{"compound": "Cu8Cr", "space_group": "#139", "system": "(100)-oriented surface, film thickness 7.6 Å", "method": "PBEsol", "remark": "doubtful: the result may have an error that comes from the set-up or the analysis", "maximum site-projected spin moment [Bohr magnetons]": 3.109}
{"compound": "moskvinite-(Y) (YNa2KSi6O15)", "method": "r²SCAN shifted to the HSE06 gap", "direct absorption onset at α = 1 μm⁻¹ [eV]": 7.33, "calculated excess of the optical onset over the energy gap [eV]": 0.62, "direct absorption onset at α = 10 μm⁻¹ [eV]": 8.67, "α_dir(589 nm) [per μm]": 0.00, "ideal solar cell efficiency η (thickness L = 0.5 μm, direct absorption) [%]": 0.0}
{"compound": "HfAg2Ba2Se5", "space_group": "#12", "method": "r²SCAN+rVV10", "E_f [eV per atom]": -1.47}
{"compound": "Lu3LaO6", "space_group": "#31", "system": "under biaxial strain of +2% in the (100) plane", "method": "SevenNet-0 (machine-learned potential)", "cell volume per atom [A^3/atom]": 13.3}
{"compound": "higher manganese silicide Mn4Si7", "method": "r2SCAN", "energy above the ground-state hull [meV per atom]": 18, "crystal binding energy relative to isolated atoms [eV per atom]": 4.39, "ρ [g/cm^3]": 5.39, "experiment": "density 5.186 g/cm³ (tetragonal Mn4Si7 type)"}
{"compound": "CuNi2Y2", "space_group": "#71", "method": "r2SCAN", "lightness in the CIE L*a*b* color space": 79, "color coordinate a*": 0.00, "CIELAB b*": -3, "chroma C*": 3}
{"compound": "SrPt4Ge2", "space_group": "P42/mnm", "method": "r2SCAN", "unscreened free-electron (Drude) plasma energy [eV]": 3.82, "minimum principal-axis bare plasma energy ħω_p,min [eV]": 2.85, "position of the lowest plasmon resonance [eV]": 14.37, "localized surface plasmon resonance quality factor −ε_1/ε_2 at 633 nm": 0.07, "solar absorptance α_s (opaque) [%]": 42, "visible light transmittance of a 10 nm film [%]": 22}
{"compound": "SrBa2NP", "space_group": "#123", "method": "r2SCAN", "wavenumber of the lowest-lying optical phonon at the Brillouin zone centre (negative if imaginary) [cm⁻¹]": -93.86}
{"compound": "InNaSi2O6 pyroxene", "method": "r²SCAN+rVV10", "cell volume per atom [A^3/atom]": 11.5, "experiment": "volume 11.59 Å³/atom (diffraction)"}
{"compound": "In3AuBa", "space_group": "#107", "method": "HSE06", "K_0 [GPa]": 50}
{"compound": "Nb2Cu3O8", "space_group": "#2", "method": "r²SCAN+D3(BJ)-ATM", "remark": "not the ground state; doubtful", "calculated largest eigenvalue gap in the neighborhood of the Fermi level [eV]": 1.286, "experiment": "Nb2Cu3O8 (P-1): band gap 2.5 eV (film, 145 nm, 295 K, UV-vis absorption edge)"}
{"compound": "In4Au2Pt", "space_group": "#2", "method": "r2SCAN", "imaginary part of the interband dielectric function at 0.5 eV": 73, "imaginary part of the interband dielectric function at 0.75 eV": 47, "imaginary part of the interband dielectric function at 1 eV": 36, "imaginary part of the interband dielectric function at 1.25 eV": 30, "imaginary part of the interband dielectric function at 1.5 eV": 25, "imaginary part of the interband dielectric function at 2 eV": 20}
{"compound": "AgGd3O6", "space_group": "#2", "method": "r2SCAN", "energy above the ground-state hull [meV per atom]": 0.0, "crystal binding energy relative to isolated atoms [eV per atom]": 6.05, "ρ [g/cm^3]": 7.99}
{"compound": "FeVSc", "space_group": "#74", "method": "r2SCAN", "wavelength of the reflectance dip [nm]": 460, "reflectance at the dip minimum [%]": 50}
{"compound": "MnSb2H4F16", "space_group": "#2", "method": "r²SCAN+U+rVV10", "energy above the ground-state hull [meV per atom]": 0.0, "ρ [g/cm^3]": 3.72, "formation energy E_f calculated with spin–orbit coupling (SOC) [eV per atom]": -2.266}
{"compound": "TaTiAlO6", "space_group": "#102", "method": "r2SCAN", "magnetization M [μB/atom]": 0.00}
{"compound": "MnBaO3", "space_group": "#186", "method": "rev-vdW-DF2", "E_f [eV per atom]": -2.51}
{"compound": "TaCuAg2Te4", "space_group": "#111", "system": "(110)-oriented surface, half a layer of Ag2Te2 termination above CuTaTe2", "method": "r²SCAN+rVV10", "direction-averaged surface stress (tensile positive) [N/m]": 0.2}
{"compound": "ordered TiBr0.5Cl1.5", "space_group": "#31", "method": "HSE06", "calculated minimum direct band gap [eV]": 2.81}
{"compound": "HfPbO3", "space_group": "#11", "method": "HSE06+BSE", "binding energy of the lowest zero-momentum exciton [eV]": 0.467, "optical gap (lowest bright exciton) [eV]": 3.326, "n(589 nm) with excitonic effects": 2.503}
{"compound": "CoFeMn2", "space_group": "#38", "system": "under biaxial strain of -1% in the (001) plane", "method": "r2SCAN", "calculated E_gap [eV]": 0.00}
{"compound": "AgCd2InS4", "space_group": "I-42m", "system": "holes", "method": "PBEsol on HSE06 bands+SOC", "300 K drift mobility [cm2/V·s]": 40, "density-of-states-weighted mobility at 300 K [cm2/V·s]": 38, "diffusion coefficient D at 300 K [cm²/s]": 1.0, "transport lifetime τ_tr at 300 K [fs]": 22, "relative contribution of the acoustic branches to electrical resistivity (nearest 5%)": 5, "300 K effective mass for conductivity calculations [m_0]": 0.96}
{"compound": "InSiO3", "space_group": "#162", "system": "point defect H_{i}", "method": "r²SCAN with HSE06 band edges", "ZPL energy for hole capture by the -1 charge state [eV]": 2.84, "relaxation energy E_rel (hole capture, initial charge -1) [eV]": 1.30, "emission peak energy for radiative hole capture in charge state -1 [eV]": 1.55, "PL band width W(300 K) for hole capture by the -1 state [eV]": 0.66}
{"compound": "InGa2F9", "space_group": "P321", "method": "r2SCAN", "averaged In self-IFC [N/m]": 334, "averaged Ga self-IFC [N/m]": 363, "averaged F self-IFC [N/m]": 145}
{"compound": "ordered GeSe0.5Te0.5", "space_group": "#160", "method": "rVV10", "cell volume per atom [A^3/atom]": 28.4}
{"compound": "SnSi6C7", "space_group": "#119", "method": "PET-OMAD-S (machine-learned potential)", "K_0 [GPa]": 201}
{"compound": "Mg2Cu3SbO6", "space_group": "#167", "method": "r2SCAN", "O 2p orbital occupancy per atom": 5.2, "O 2p-band center vs. VBM (occupied states) [eV]": -4.72}
{"compound": "CoSi2 on CdS(000-1)", "method": "r²SCAN with HSE06 band edges", "remark": "this method failed a lab check: a barrier's change between two contacts on one III–V crystal; this method failed a lab check: a barrier's change between two nitrides or other such compounds on Si or Ge", "φ_Bn [eV]": 0.54, "φ_Bp [eV]": 1.62}
{"compound": "NaZnSb", "space_group": "P4/nmm", "system": "+3% biaxial strain in the (001) plane", "method": "rSCAN", "calculated E_gap [eV]": 0.00}
{"compound": "TaCu2LaBa2O8", "space_group": "#123", "method": "HSE06", "calculated minimum direct band gap [eV]": 3.07, "calculated fundamental gap including spin–orbit effects [eV]": 2.63}
{"compound": "Ga3YN4", "space_group": "#25", "system": "constrained to the InGa3N4 lattice", "method": "GFN1-xTB (tight binding)", "wavenumber of the lowest-lying optical phonon at the Brillouin zone centre (negative if imaginary) [cm⁻¹]": 42.58}
{"compound": "NpFe2Ba3O9", "space_group": "#164", "method": "r²SCAN+U shifted to the HSE06 gap", "n_∞": 2.20, "ε_inf": 4.86, "refractive index at 589 nm": 2.29, "long-wavelength birefringence": 0.006, "birefringence Δn at 589 nm": 0.008, "Abbe number V_d": 19}